## NiRhAsO6 in P-31c
r²SCAN+U results
energy above the hull (EAH): 86 meV atom⁻¹
density of states at the Fermi energy: 0.13 per eV per atom
Sommerfeld constant without mass enhancement: 2.88 mJ/(mol K²)
ρ<sub>calc</sub>: 6.08 g/cm³

## orthorhombic Zr<sub>3</sub>Al<sub>5</sub> intermetallic in Pmmm
r²SCAN results
energy above the hull (EAH): 76 meV atom⁻¹
atomization energy per atom: 4.89 eV/atom
density of states at the Fermi energy: 0.44 per eV per atom
Sommerfeld constant without mass enhancement: 8.32 mJ/(mol K²)
ρ<sub>calc</sub>: 4.63 g/cm³

## rhombohedral Y<sub>8</sub>CS<sub>3</sub> in R-3m
r²SCAN+rVV10 results
energy above the hull (EAH): 56 meV atom⁻¹
atomization energy per atom: 5.57 eV/atom
density of states at the Fermi energy: 0.24 per eV per atom
Sommerfeld constant without mass enhancement: 6.8 mJ/(mol K²)
ρ<sub>calc</sub>: 4.50 g/cm³

## orthorhombic LiRu<sub>2</sub>Ga<sub>3</sub> intermetallic in Cmmm
r²SCAN results
energy above the hull (EAH): 11 meV atom⁻¹
atomization energy per atom: 4.17 eV/atom
density of states at the Fermi energy: 0.32 per eV per atom
Sommerfeld constant without mass enhancement: 4.56 mJ/(mol K²)
ρ<sub>calc</sub>: 8.47 g/cm³

## tetragonal ZrMn<sub>4</sub>Pt<sub>15</sub> intermetallic in P4/mmm
r²SCAN results
energy above the hull (EAH): 4 meV atom⁻¹
atomization energy per atom: 5.83 eV/atom
density of states at the Fermi energy: 0.70 per eV per atom
Sommerfeld constant without mass enhancement: 32.8 mJ/(mol K²)
ρ<sub>calc</sub>: 17.66 g/cm³
formation energy E<sub>f</sub> calculated with spin–orbit coupling (SOC): -0.610 eV/atom

## tetragonal magnesium iridium zinc phosphide Mg<sub>2</sub>Ir<sub>5</sub>ZnP<sub>2</sub> in P4/mbm
r²SCAN results
energy above the hull (EAH): 10 meV atom⁻¹
atomization energy per atom: 5.24 eV/atom
density of states at the Fermi energy: 0.26 per eV per atom
Sommerfeld constant without mass enhancement: 6.1 mJ/(mol K²)
ρ<sub>calc</sub>: 13.06 g/cm³
formation energy E<sub>f</sub> calculated with spin–orbit coupling (SOC): -0.486 eV/atom

## orthorhombic BaAg<sub>3</sub>Ga<sub>2</sub> intermetallic in Cmcm
r²SCAN results
energy above the hull (EAH): 26 meV atom⁻¹
atomization energy per atom: 2.99 eV/atom
density of states at the Fermi energy: 0.46 per eV per atom
Sommerfeld constant without mass enhancement: 6.54 mJ/(mol K²)
ρ<sub>calc</sub>: 7.46 g/cm³

## MoNiRhPt in I-4m2
r²SCAN results
energy above the hull (EAH): 14 meV atom⁻¹
atomization energy per atom: 5.59 eV/atom
density of states at the Fermi energy: 0.73 per eV per atom
Sommerfeld constant without mass enhancement: 6.84 mJ/(mol K²)
ρ<sub>calc</sub>: 13.74 g/cm³
formation energy E<sub>f</sub> calculated with spin–orbit coupling (SOC): -0.236 eV/atom

## tetragonal SrCoZnGa<sub>2</sub> intermetallic in P4/mmm
r²SCAN results
energy above the hull (EAH): 106 meV atom⁻¹
atomization energy per atom: 3.02 eV/atom
density of states at the Fermi energy: 0.25 per eV per atom
Sommerfeld constant without mass enhancement: 2.90 mJ/(mol K²)
ρ<sub>calc</sub>: 5.92 g/cm³

## rhombohedral Y<sub>4</sub>Mg<sub>3</sub>Bi intermetallic in R-3m
r²SCAN results
energy above the hull (EAH): 80 meV atom⁻¹
atomization energy per atom: 3.27 eV/atom
density of states at the Fermi energy: 0.70 per eV per atom
Sommerfeld constant without mass enhancement: 13.20 mJ/(mol K²)
ρ<sub>calc</sub>: 4.82 g/cm³
formation energy E<sub>f</sub> calculated with spin–orbit coupling (SOC): -0.275 eV/atom

## cubic barium lanthanum plutonium oxide Ba<sub>4</sub>LaPu<sub>3</sub>O<sub>12</sub> in Im-3m
r²SCAN results
energy above the hull (EAH): 62 meV atom⁻¹
atomization energy per atom: 6.05 eV/atom
density of states at the Fermi energy: 0.76 per eV per atom
Sommerfeld constant without mass enhancement: 36.0 mJ/(mol K²)
ρ<sub>calc</sub>: 7.71 g/cm³
formation energy E<sub>f</sub> calculated with spin–orbit coupling (SOC): -3.293 eV/atom

## tetragonal Hf<sub>2</sub>TiPd intermetallic in P4/mmm
r²SCAN results
energy above the hull (EAH): 41 meV atom⁻¹
atomization energy per atom: 5.72 eV/atom
density of states at the Fermi energy: 0.74 per eV per atom
Sommerfeld constant without mass enhancement: 6.96 mJ/(mol K²)
ρ<sub>calc</sub>: 11.26 g/cm³
formation energy E<sub>f</sub> calculated with spin–orbit coupling (SOC): -0.351 eV/atom

## tetragonal calcium platinum bismuth oxide Ca<sub>4</sub>PtBiO in I4mm
r²SCAN+rVV10 results
energy above the hull (EAH): 106 meV atom⁻¹
atomization energy per atom: 4.46 eV/atom
density of states at the Fermi energy: 0.39 per eV per atom
Sommerfeld constant without mass enhancement: 6.44 mJ/(mol K²)
ρ<sub>calc</sub>: 5.69 g/cm³
formation energy E<sub>f</sub> calculated with spin–orbit coupling (SOC): -1.525 eV/atom

## monoclinic Sc<sub>2</sub>Pd<sub>2</sub>Ga<sub>3</sub>Al intermetallic in Cm
r²SCAN results
energy above the hull (EAH): 44 meV atom⁻¹
atomization energy per atom: 4.34 eV/atom
density of states at the Fermi energy: 0.40 per eV per atom
Sommerfeld constant without mass enhancement: 7.44 mJ/(mol K²)
ρ<sub>calc</sub>: 6.63 g/cm³

## tetragonal PdPt<sub>4</sub>Zn<sub>5</sub> intermetallic in P4/mmm
r²SCAN results
energy above the hull (EAH): 3 meV atom⁻¹
atomization energy per atom: 4.05 eV/atom
density of states at the Fermi energy: 0.20 per eV per atom
Sommerfeld constant without mass enhancement: 4.8 mJ/(mol K²)
ρ<sub>calc</sub>: 14.3 g/cm³
formation energy E<sub>f</sub> calculated with spin–orbit coupling (SOC): -0.600 eV/atom

## 4H(a)-tantalum diselenide (TaSe2)
r²SCAN+rVV10 results
energy above the hull (EAH): 0.0 meV atom⁻¹
density of states at the Fermi energy: 0.45 per eV per atom
Sommerfeld constant without mass enhancement: 3.18 mJ/(mol K²)
ρ<sub>calc</sub>: 8.42 g/cm³
formation energy E<sub>f</sub> calculated with spin–orbit coupling (SOC): -0.935 eV/atom
observed: density = 8.665 g/cm³ (4Ha); TaSe2 (P63/mmc): Sommerfeld coefficient = 4.5 mJ/(mol K²) (with the Fermi surface partly gapped by charge-density waves, from the heat capacity)